compound  space group  case  functional  result  experimental value
NbNi4Co  #216  -  r2SCAN  formation energy from the elements -0.16 eV/atom  -
K2Ce(PO4)2  #141  -  B3LYP  a-axis length 6.879 Å; lattice parameter c 17.915 Å  a = 7.032, c = 16.68 Å (diffraction)
Tl2CaPaS4  #10  -  r²SCAN+rVV10  S 3p electron count per atom (filled states) 4.7; sulfur 3p band centre (filled states only, Fermi level at zero) -3.92 eV  -
Rb2AgCl7  C2/m  (010) surface, 13.7 Å film  HSE06  surface IP 7.72 eV  -
TaNiGa  #62  -  r2SCAN  formation energy from the elements -0.35 eV/atom  -
La5In  P-62m  -  r2SCAN  La 5d electron count per atom (filled states) 2.3; lanthanum 5d band centre (filled states only, Fermi level at zero) -1.02 eV; La 4f electron count per atom (filled states) 0.1; lanthanum 4f band centre (filled states only, Fermi level at zero) -0.66 eV; In 5s electron count per atom (filled states) 1.2; indium 5s band centre (filled states only, Fermi level at zero) -5.34 eV  -
ScIrS3  #62  -  r²SCAN+rVV10  volume per atom 17.1 Å³ per atom  -
PbHg4Se2Te3  #160  -  PBE0  calculated band gap 0.52 eV  -